First-principles data

θ-copper dialuminide by optB86b-vdW => polycrystalline shear modulus G 39.8 GPa, effective isotropic Young modulus Y 106 GPa, aggregate Poisson's ratio 0.326, C11 179 GPa, C12 65.2 GPa, C13 57.6 GPa; vs lab value: shear modulus 41.4 GPa (4.2 K, ultrasonic pulse-echo), Young's modulus 109.9 GPa (theta phase, 4.2 K, pulse-echo-overlap ultrasound), Poisson's ratio 0.34